First-principles data

When AgCrCl₆ (space group C2/m, #12) is calculated with r2SCAN+U+rVV10, the Cr–Cl nearest-neighbor distance is 2.30 Å and the Ag–Cl nearest-neighbor distance is 2.38 Å.
When ML WS₂/Re(101̄0) is calculated with r2SCAN+rVV10, the work of adhesion W_adh for rigid separation is 1.49 J/m², the interfacial spacing is 2.31 Å, the WF of the contact is 4.80 eV and the change in vacuum level upon adsorption of the 2D material is -0.269 eV.
When La₂Cu₂Al₃ (space group C2/m, #12) is calculated with DFT (r2SCAN), the absorption cross section per particle volume (C_abs/V) for a small sphere immersed in water, 400 to 700 nm is 15 μm²/μm³ and the absorption cross section per particle volume (C_abs/V) for a small sphere immersed in water, 700 to 1350 nm is 5.3 μm²/μm³.
When Rb₃Ho₂ErTe₆ (space group C2/m, #12) is calculated with hybrid DFT (HSE06) (remark: 4f levels left out), the calculated minimum direct band gap is 2.66 eV.
When Si on Hf's site next to W on Hf's site in HfZrO4 (space group Pc) (an ordered alloy) is calculated with DFT (r2SCAN), the (3+/2+) thermodynamic transition level above the valence band edge is -0.03 eV, the (2+/+) thermodynamic transition level above the valence band edge is 2.68 eV, the (+/0) thermodynamic transition level above the valence band edge is 3.17 eV and the (0/-) thermodynamic transition level above the valence band edge is 3.67 eV.
When Cs2HgSbCl6 (space group Fm-3m) is calculated with r2SCAN+rVV10, the E_f is -1.5 eV atom⁻¹.
We ran DFT (r2SCAN) on La2Zn5Si (space group Cmcm) and found that its Drude plasma energy ħΩ_p is 2.73 eV, its rms electron group velocity at EF is 3.41 ×10⁵ m/s, its product of electrical resistivity ρ and carrier mean free path λ is 26.6 ×10⁻¹⁶ Ω m², its minimum unscreened plasma frequency is 2.18 eV, its plasma frequency along the direction where it is highest is 3.16 eV and its resistivity × MFP along the best axis is 20.5 ×10⁻¹⁶ Ω m².
We ran DFT (PBEsol) on C11b niobium disilicide and found that its E_f is -0.6 eV atom⁻¹. In experiments on NbSi2 (P6222), the formation enthalpy is -138 kJ/mol (298 K).
We ran DFT (r2SCAN) on ZrPdSi (space group Pnma, #62) (remark: without LO-TO splitting) and found that its top zone-centre optical mode is 360 cm-1.
When KBa₂Br₅ (space group Immm, #71) is calculated with r2SCAN+rVV10, the E_f is -2.3 eV atom⁻¹.
When MoMnC (space group P4/mmm) is calculated with r2SCAN+DMFT at 600 K with a fixed double counting, paramagnetic, the gap in the paramagnetic DMFT spectral function is 0.0 eV, the instantaneous on-site magnetic moment m_inst (DMFT) is 2.86 μ_B and the long-time local moment from DMFT is 2.24 μ_B.
When La_Ca in Sr₂Ca₆Ir (space group Fm3̄m, #225) (1 in 24) is calculated with DFT (PBEsol), the ΔE_sub is -0.1 eV.
We ran r2SCAN with HSE06 band edges on V_Ag in Ag₂MgGeO₄ (space group I4̄, #82) (site 2c at 0 0.5 0.25, in equilibrium with the phases into which the crystal would decompose) (remark: further charges may be stable) and found that its defect formation energy at mid-gap is 1.10 eV.
We ran DFT (PBEsol) on AuSn2 (space group Pnnm) (+3% biaxial strain in the (010) plane) and found that its lowest zone-center optical phonon frequency (negative if imaginary) is 40.95 cm-1.
We ran rVV10 on ottemannite ditin trisulfide and found that its calculated bandgap energy is 0.5 eV. Experiment gives it a band gap of 1.14 eV (powder, optical measurement).
We ran hybrid DFT (HSE06) on the B_Ga–Li_Ga pair in gallium mononitride (remark: shallow levels aren't counted) and found that its q_min (most negative stable charge) is -2 e.
When C₆H₃Li₂N₃O₇ (space group P2₁, #4) is calculated with r2SCAN+rVV10, the average Li Bader charge is 0.91 e, the average C Bader charge is 0.97 e, the average O Bader charge is -0.99 e, the average N Bader charge is -0.55 e and the average H Bader charge is 0.30 e.
When tetragonal WSi2 (space group I4/mmm) is calculated with DFT (r2SCAN), the high-energy cut-off of the phonon spectrum is 58 meV.
When Ba₃Pd₄Bi₂Sb₂ (space group P3̄m1, #164) is calculated with r2SCAN+rVV10, the 5d-projected local density of states at the Fermi level per eV per barium atom is 0.27, the 4d-projected local density of states at the Fermi level per eV per palladium atom is 0.32, the 6s-projected local density of states at the Fermi level per eV per bismuth atom is 0.026, the 6p-projected local density of states at the Fermi level per eV per bismuth atom is 0.77, the 5s-projected local density of states at the Fermi level per eV per antimony atom is 0.018 and the 5p-projected local density of states at the Fermi level per eV per antimony atom is 0.49.
We ran DFT (r2SCAN) on CoPt₅ (space group C2/m, #12) and found that its Drude plasma energy ħΩ_p is 5.88 eV, its rms electron group velocity at EF is 4.33 ×10⁵ m/s, its product of electrical resistivity ρ and carrier mean free path λ is 7.26 ×10⁻¹⁶ Ω m², its minimum unscreened plasma frequency is 4.72 eV, its plasma frequency along the direction where it is highest is 7.01 eV and its resistivity × MFP along the best axis is 5.25 ×10⁻¹⁶ Ω m².
When CdBeSe₂ (space group Pna2₁, #33) is calculated with strained cells' levels (r2SCAN, without spin-orbit coupling), the deformation potential constant for holes is 1.7 eV.
We ran DFT (r2SCAN) on the double perovskite barium nickel tungstate (110) surface and found that its surface energy σ is 1.1 J/m².
When V_Nb in Li₄Ta₃NbO₁₂ (space group R3, #146) is calculated with hybrid DFT (HSE06), the (0/5-) thermodynamic transition level above the valence band edge is 2.20 eV and the (0/5-) thermodynamic transition level below the conduction band edge is 2.98 eV.
When the Zr₃TiN (111̄) surface (space group C2/m, #12) (terminated by Zr over Zr₂Ti) is calculated with DFT (r2SCAN), the electron work function is 4.1 eV.